Calculated properties

PdSe (P42/mbc) / r2SCAN / volume: 20.1 Å³/atom [expt.: volume 19.50 Å³/atom (153 K, diffraction)]
face-centered cubic Rb / r2SCAN / volume: 95.3 Å³/atom [expt.: Rb (Im-3m): volume 88.56 Å³/atom (90 K, diffraction)]
Au3Ni4In2 (C2/m) / SevenNet-l3i5 (machine-learned potential) / volume: 15.4 Å³/atom
CoCu$_{2}$S$_{8}$Ti$_{3}$ (No. 166) / r2SCAN / volume: 17.2 Å³/atom
Pb$_{7}$Si (No. 115) / r2SCAN / volume: 38.8 Å³/atom
Ru$_{3}$Sn (No. 63) / LDA / volume: 14.8 Å³/atom
Hf$_{5}$In$_{2}$N$_{3}$ (No. 166) / PBEsol / volume: 15.3 Å³/atom
GeH$_{2}$Si (No. 164) / HSE06 / volume: 20.3 Å³/atom
Al$_{2}$Sc (No. 194) / HSEsol+SOC / volume: 17.7 Å³/atom
ClF$_{2}$Na$_{3}$ (No. 164) / PET-MAD-S 1.6 (machine-learned potential) / volume: 15.1 Å³/atom
As$_{6}$Co$_{7}$Mg$_{4}$ (No. 229) / r2SCAN / volume: 13.6 Å³/atom
MgPt2Zn5 (Immm) / r2SCAN / volume: 16.2 Å³/atom
Cu2CdSiTe2S2 (Fmm2) / r2SCAN / volume: 23.3 Å³/atom
Er2CoSn6 (Cmmm, orthorhombic) / r2SCAN+rVV10 / volume: 23.3 Å³/atom
BCPt$_{6}$Sr$_{2}$ (No. 99), superlattice with 2/2 periodicity / HSE06 / volume: 16.3 Å³/atom
Al$_{6}$Co$_{5}$Pt (No. 65), under an applied pressure of 4 GPa / PET-OMat-S (machine-learned potential) / volume: 11.9 Å³/atom